{"formula": "SnNi2LaSb", "sg": "P4/nmm", "case": "antimony-121 Mössbauer spectra", "xc": "r2SCAN", "chemical isomer shift of antimony with respect to InSb [mm/s]": 2.17, "eQV_zz(Sb) [mm/s]": -1.11, "V_zz(Sb) [×10²¹ V/m²]": 2.53, "Sb quadrupolar asymmetry parameter η_Q": 0.00}
{"formula": "I4/mmm Ca4As2O (001) covered by Fm-3m potassium oxide (110), lattice match 2", "xc": "r2SCAN+rVV10 with HSE06 band edges", "valence-band offset (K2O minus Ca4As2O) [eV]": -1.83, "conduction-band offset (K2O minus Ca4As2O) [eV]": -0.472}
{"formula": "MgPt4Zn2Ge", "sg": "P4/mmm", "xc": "r2SCAN", "abs. cross section per particle volume (small sphere in water, 400–700 nm) [μm²/μm³]": 17, "abs. cross section per particle volume (small sphere in water, 700–1350 nm) [μm²/μm³]": 6.4}
{"formula": "LuBiO3", "sg": "Pnma", "case": "electrons", "xc": "HSE06 + SOC", "thermopower S with 1e+18 carriers/cm³ at 600 K [μV/K]": -725, "thermopower S with 1e+19 carriers/cm³ at 600 K [μV/K]": -527, "thermopower S with 1e+20 carriers/cm³ at 600 K [μV/K]": -331, "thermopower S with 1e+21 carriers/cm³ at 600 K [μV/K]": -147}
{"formula": "MgO2", "sg": "Pa-3", "case": "Cl on O's site", "xc": "r2SCAN with HSE06 band edges", "0–0 transition energy for hole capture starting from charge state -1 [eV]": 3.39}
{"formula": "Ga2MgSr2", "sg": "C2/m", "xc": "r2SCAN", "mean Bader basin volume V_Bader of Sr [Å^3]": 22.9, "mean Bader basin volume V_Bader of Mg [Å^3]": 11.8, "mean Bader basin volume V_Bader of Ga [Å^3]": 43.0}
{"formula": "CrI3", "sg": "R-3", "xc": "r2SCAN+U+rVV10", "unsigned quadrupole coupling constant (QCC) of I [MHz]": 700, "highest I NQR frequency [MHz]": 207}
{"formula": "TiZn2Te4", "sg": "Pnnm", "xc": "r2SCAN+rVV10", "average volume per atom [Å3/atom]": 27}
{"formula": "cubic perovskite SrFeO3", "sg": "Pm-3m", "case": "+2% biaxial strain in the (001) plane", "xc": "PBEsol", "average volume per atom [Å3/atom]": 11}
{"formula": "In2BaAs2", "sg": "P2/m", "case": "temp. 300 K", "xc": "r2SCAN+rVV10", "lattice component of thermal conductivity (κ_l) [W/(m·K)]": 2.8, "isotopically pure lattice thermal conductivity [W/(m·K)]": 2.8, "κ_ph with boundary scattering for 100 nm grains [W/(m·K)]": 1.8, "phonon thermal diffusivity D_ph [mm²/s]": 2.0, "C_V [MJ/(m³ K)]": 1.36, "heat-capacity-weighted mean anharmonic linewidth relative to frequency (%)": 1.2}
{"formula": "GeSi", "sg": "Iba2", "xc": "SG4", "average volume per atom [Å3/atom]": 19}
{"formula": "YCrF6", "sg": "R-3", "xc": "PBE0", "net magnetic moment μ [μB/atom]": 0.4}
{"formula": "trigonal elemental selenium", "case": "ε_[1-100] = +0.75%, uniaxial", "xc": "optB88-vdW", "remark": "doubtful: it relaxed to a cell whose proportions differ from the given one's by over 8%", "lowest zone-center optical phonon frequency (negative if imaginary) [1/cm]": 114.1}
{"formula": "RuFeZrSc", "sg": "F-43m", "xc": "r2SCAN", "bare intraband plasma frequency ħω_p [eV]": 5.29, "lowest plasmon excitation energy [eV]": 12.19, "fraction of incident sunlight absorbed by an opaque specimen [%]": 46, "daylight transmittance of a 10 nm film [%]": 22, "average interband contribution to Im(ε) in the 800–2500 nm range": 16}
{"formula": "P-4m2 HgCdTe2 (001) [zincblende (100)] covered by F-43m cadmium telluride (100)", "xc": "r2SCAN+rVV10 with HSE06 band edges", "valence-band offset (CdTe minus HgCdTe2) [eV]": -0.21, "conduction-band offset (CdTe minus HgCdTe2) [eV]": 0.65}
{"formula": "CeMn4Al8", "sg": "I4/mmm", "xc": "r2SCAN", "mean E_vac for a set of vacancies [eV]": 1.79}
{"formula": "ZnMoO4", "sg": "P2/c", "case": "+1.5% uniaxial strain along [001]", "xc": "MACE-MPA-0 (machine-learned potential)", "average volume per atom [Å3/atom]": 12, "measured": "unstrained ZnMoO4 (P-1): volume = 14.27 Å³/atom (diffraction)"}
{"formula": "ErAgP2Se6", "sg": "P-31c", "xc": "r2SCAN+rVV10", "remark": "4f levels left out", "E_hull [meV per atom]": 0.0, "D_calc [g cm⁻³]": 5.35}
{"formula": "GeTa2O6", "sg": "Cc", "xc": "r2SCAN", "E_form [eV per atom]": -2.7}
{"formula": "Sn2VNb3C2", "sg": "P3m1", "xc": "r2SCAN", "orbital-resolved DOS at E_F for Nb 4d (eV⁻¹ per Nb atom)": 0.65, "orbital-resolved DOS at E_F for V 3d (eV⁻¹ per V atom)": 1.41, "orbital-resolved DOS at E_F for Sn 5s (eV⁻¹ per Sn atom)": 0.043, "orbital-resolved DOS at E_F for Sn 5p (eV⁻¹ per Sn atom)": 0.20, "orbital-resolved DOS at E_F for C 2p (eV⁻¹ per C atom)": 0.096}
{"formula": "I41md niobium phosphide (001) deposited on I41/a zirconium germanate (001)", "xc": "r2SCAN+rVV10", "d_min (film–substrate) [Å]": 2.10}
{"formula": "NiTeO4", "sg": "Imma", "xc": "r2SCAN+U", "mean on-site force constant Φ_ii of Ni [N/m]": 215, "mean on-site force constant Φ_ii of Te [N/m]": 673, "mean on-site force constant Φ_ii of O [N/m]": 227}
{"formula": "cubic antiperovskite BiCa3N", "case": "substitutional O on the Bi site (O_Bi)", "xc": "r2SCAN with HSE06 band edges", "0–0 transition energy for hole capture starting from charge state 0 [eV]": 0.57, "Franck–Condon relaxation energy on hole trapping by the 0 charge state [eV]": 0.39, "mean phonon energy ħω for hole capture at q = 0 [meV]": 35, "lower-bound estimate of the Huang–Rhys parameter S for hole trapping in charge state 0": 11.1, "classical nonradiative hole-trapping barrier (defect charge 0 before capture) [eV]": 0.02}
{"formula": "Cu2Zn3As4O16", "sg": "P1", "xc": "r2SCAN", "m_h* (12° from b*) [m₀]": 10, "m_h* (19° from c*) [m₀]": 26, "m_h at 7° to [100] [m₀]": 39}
{"formula": "Au4Sc3Si2", "sg": "C2/m", "xc": "r2SCAN", "DOS(E_F) [per eV per atom]": 0.38}
{"formula": "Im-3m tungsten (100) on an I-42d silica (110) substrate, lattice match 2", "xc": "r2SCAN+rVV10 with HSE06 band edges", "remark": "this method failed a lab check: a barrier's change between two metals on one substrate", "φ_Bn [eV]": 2.78, "φ_Bp [eV]": 5.05, "measured": "W on SiO2 (amorphous): Schottky barrier for electrons = 3.6 eV (film)"}
{"formula": "HgSrCl4", "sg": "I41/a", "xc": "Boltzmann equation in r2SCAN", "mean relative phonon linewidth at 300 K (r2SCAN) [%]": 11.2}
{"formula": "Ir4NbMg3", "sg": "I4/mmm", "xc": "r2SCAN+SOC", "E_form [eV per atom]": -0.5}
{"formula": "Sn2NiLa", "sg": "Cmcm", "case": "(001) biaxial strain, ε = -0.8%", "xc": "r2SCAN", "average volume per atom [Å3/atom]": 23}
{"formula": "GaIrNiMn", "sg": "I-4m2", "xc": "r2SCAN", "elastic constant C11 [GPa]": 283, "elastic constant C12 [GPa]": 125, "elastic constant C13 [GPa]": 182, "elastic constant C33 [GPa]": 262, "elastic constant C44 [GPa]": 120, "elastic constant C66 [GPa]": 97.2}
{"formula": "SnHf3N", "sg": "Cmcm", "xc": "r2SCAN", "average volume per atom [Å3/atom]": 18}
{"formula": "ilmenite-type magnesium metastannate", "sg": "R-3", "case": "holes in the valence band", "xc": "r2SCAN + SOC", "thermopower S with 1e+18 carriers/cm³ at 900 K [μV/K]": 893, "thermopower S with 1e+19 carriers/cm³ at 900 K [μV/K]": 695, "thermopower S with 1e+20 carriers/cm³ at 900 K [μV/K]": 497, "thermopower S with 1e+21 carriers/cm³ at 900 K [μV/K]": 300}